Tables give the first electron affinity of vanadium as 0.53 eV.

What is the first electron affinity of chromium? It is 0.68 eV.